Simulation summary

r2SCAN+rVV10 gives As3SbSe6 (P21/m, monoclinic) a theoretical direct band gap with SOC of 0.75 eV.

r2SCAN gives a (100) slab of Ba3O13V4 (C2/c, monoclinic) (Ba-terminated, with 2 O beneath) a direction-averaged surface stress (tensile positive) of 0.1 N/m.

r2SCAN+rVV10 gives LiPaTe4Tl2 (P2/m, monoclinic) a hull distance of 12 meV/atom, a cohesive energy (E_coh) of 3.67 eV/atom, a density ρ of 7.31 g/cm^3 and a formation energy with SOC of -0.748 eV/atom.

Experimentally, the interface of Ge with Si has a conduction band offset of 0.16 eV (Si's edge is the higher, average over several interfaces, amorphous or crystalline overlayers, photoemission). r2SCAN+rVV10 with dielectric-dependent hybrid r2SCAN band edges predicts that a cubic Si(110)/cubic Ge(110) junction, lattice match 3 (remark: this method missed its lab check) has a conduction band offset (Si relative to Ge) of -0.38 eV.

r2SCAN gives RuScY (P-62m, hexagonal) an ε2^inter(3 eV) of 18 and an ε2^inter(5 eV) of 5.6.

r2SCAN predicts that LaSc2Ga6 (P6/mmm) has a L* (CIELAB colour) of 76, an a* value of 1, a b* coordinate in CIELAB colour space of 4 and a C* of 4.

r2SCAN+rVV10 shifted to the HSE06 gap gives GaInLa2Se5 (Cmc21, orthorhombic) a refractive index for 589 nm light polarised parallel to the a-axis of 3.36, a refractive index for 589 nm light polarised parallel to the b-axis of 3.17 and a nc(589 nm) of 3.18.

r2SCAN predicts that Dy3NiSi2 (Pnma, orthorhombic) has a volume per atom of 22 Å³/atom.

r2SCAN predicts that AuBa2NNi (P4/mmm, tetragonal) has a bulk resistivity times mean free path along the axis where the product is largest of 29.1 ×10⁻¹⁶ Ω m².

r2SCAN+rVV10 gives AuCaTe3Y (P21/m, monoclinic) a hull distance of 32 meV/atom, a cohesive energy (E_coh) of 4.31 eV/atom, a density ρ of 6.70 g/cm^3 and a formation energy with SOC of -1.316 eV/atom.

r2SCAN gives SrCaSn (P63/mmc) an ε2^inter(0.5 eV) of 0.52, an ε2^inter(0.75 eV) of 1.8, an ε2^inter(1 eV) of 4.1, an ε2^inter(1.25 eV) of 9.1, an ε2^inter(1.5 eV) of 14 and an ε2^inter(2 eV) of 23.

r2SCAN predicts that Pr2(C2O4)(HPO3)2·4H2O (P-1, triclinic) has a single-crystal elastic constant C11 of 104 GPa, a single-crystal elastic constant C12 of 21.3 GPa, a single-crystal elastic constant C13 of 23.6 GPa, a single-crystal elastic constant C22 of 107 GPa, a single-crystal elastic constant C23 of 28.0 GPa and a single-crystal elastic constant C33 of 54.2 GPa.

r2SCAN predicts that N3Sc4Sn (P63/mmc, hexagonal) has a shear modulus of 110 GPa, a Young's modulus of 265 GPa, a Poisson ratio of 0.21, a density ρ of 5.02 g/cm^3, an inverse volume compressibility of 151 GPa and an A^U of 0.03.

r2SCAN shifted to the HSE06 gap + SOC predicts that defect chalcopyrite Ga2Te4Zn has a refractive index perpendicular to the c axis at 589 nm of 3.54 and a nc(589 nm) of 3.58.

r2SCAN gives the (011) surface of CuSnSbS4 (Imma) (ending in Sn over Cu and, on the other side, ending in Cu over 4 S) an average surface energy of 0.20 J m⁻² and a mean direction-averaged surface stress (tensile positive) of 0.4 N/m.

In experiments on unstrained HfO2 (monoclinic, P21/c), the smallest direct gap is 5.61 eV (powder, 300 K, diffuse reflectance). HSE06 predicts that HfO2 (Pa-3, cubic) (in the RuO2 lattice) has a theoretical Eg (direct) of 6.448 eV.

r2SCAN gives FeCoZnGe (I-4m2) an electric field gradient (EFG) Vzz at zinc nuclei of -2.50 ×10²¹ V/m², an asymmetry parameter of the electric field gradient at Zn of 0.00, a Zn quadrupolar coupling constant CQ (absolute value) of 7.38 MHz, a highest ν_NQR(Zn) of 2.21 MHz, an electric field gradient (EFG) Vzz at germanium nuclei of -3.17 ×10²¹ V/m² and an asymmetry parameter of the electric field gradient at Ge of 0.00.

r2SCAN predicts that YZr2In (P4/mmm) has a minimum Y–In interatomic distance of 3.23 Å and a Zr–Zr nearest-neighbor distance of 3.23 Å.

r2SCAN gives AgCaIn (Imm2, orthorhombic) a plasma frequency of 4.05 eV, a vF,rms of 5.61 ×10⁵ m/s, a ρ0λ product of 19.5 ×10⁻¹⁶ Ω m², a lowest plasma frequency ωp of 3.09 eV, a largest intraband plasma frequency of 4.77 eV and a ρ0λ along the best axis of 16.1 ×10⁻¹⁶ Ω m².

r2SCAN+U gives IrMg2MnO6 (R3, rhombohedral) a plasma frequency of 1.36 eV, a vF,rms of 1.52 ×10⁵ m/s, a ρ0λ product of 47.6 ×10⁻¹⁶ Ω m², a lowest plasma frequency ωp of 1.07 eV, a largest intraband plasma frequency of 1.79 eV and a ρ0λ along the best axis of 31.9 ×10⁻¹⁶ Ω m².

r2SCAN+rVV10 gives FrAcPo2 (P63/mmc) a density ρ of 7.34 g/cm^3 and an energy above the lowest-energy combination of other phases of -97 meV/atom.

r2SCAN gives AlPSi (P3m1, trigonal) (T = 300 K) an a-axis κph within one 100 nm crystallite of 35 W m-1 K-1, a lattice thermal conductivity along the b axis within a single 100 nm grain of 35 W m-1 K-1 and a κL along c in a single 100 nm grain of 26 W m-1 K-1.

r2SCAN predicts that Mg9Rh2Y3 (Immm, orthorhombic) has a width of the photon-energy range with hyperbolic dispersion of 0.00 eV and a ⟨ε2^inter⟩ (800–2500 nm) of 42.

r2SCAN shifted to the HSE06 gap gives RbHIF7 (P-1) a n(589 nm) at 57° from c of 1.53, a refractive index at 589 nm in a direction 35° from the a axis of 1.57 and a refractive index at 589 nm in a direction 20° from the b axis of 1.61.

HSE06 + SOC predicts that n-type carriers in Ge2S5Sb2 (P-3m1, trigonal) has a Seebeck coefficient α for a doping density of 1e+18/cm³ at 600 K of -53 uV/K, a Seebeck coefficient α for a doping density of 1e+19/cm³ at 600 K of -63 uV/K, a Seebeck coefficient α for a doping density of 1e+20/cm³ at 600 K of -129 uV/K and a Seebeck coefficient α for a doping density of 1e+21/cm³ at 600 K of -64 uV/K.

r2SCAN predicts that BSi2Zr6 (P-62m, hexagonal) has a net magnetic moment μ of 0.0 μB/atom.

r2SCAN predicts that B5F3O7Sr (Cmc21, orthorhombic) (T = 300 K) has a cubic anharmonic force as a percentage of the harmonic force at classical thermal displacements of 12.

r2SCAN predicts that Pt3Rh2Y (Cmmm, orthorhombic) has a reflectivity at 450 nm of 60 %, a reflectivity at 550 nm of 64 %, a reflectivity at 633 nm of 68 % and a reflectivity at 650 nm of 69 %.

r2SCAN predicts that a (211) slab of Ge3La4 (I-43d, cubic) (La-terminated, with La and Ge beneath and, on the other side, La-terminated, with Ge beneath) has an average surface energy of 0.98 J m⁻² and a mean direction-averaged surface stress (tensile positive) of 0.7 N/m.

r2SCAN+rVV10 with HSE06 band edges predicts that a cubic NdS(100)/cubic BP(100) stack (remark: this method failed a lab check: a barrier's change between two metals on one substrate; 4f levels left out) has an n-type barrier height of 1.36 eV and a p-type barrier height of 0.59 eV.

SevenNet-l3i5 (machine-learned potential) gives AuLaSeTe (R-3m, rhombohedral) (in the LaAgSeTe lattice) (remark: without LO-TO splitting) a top zone-centre optical mode of 158 1/cm.

r2SCAN predicts that Ca3O8V2 (C2/m, monoclinic) has a volume per atom of 13 Å³/atom.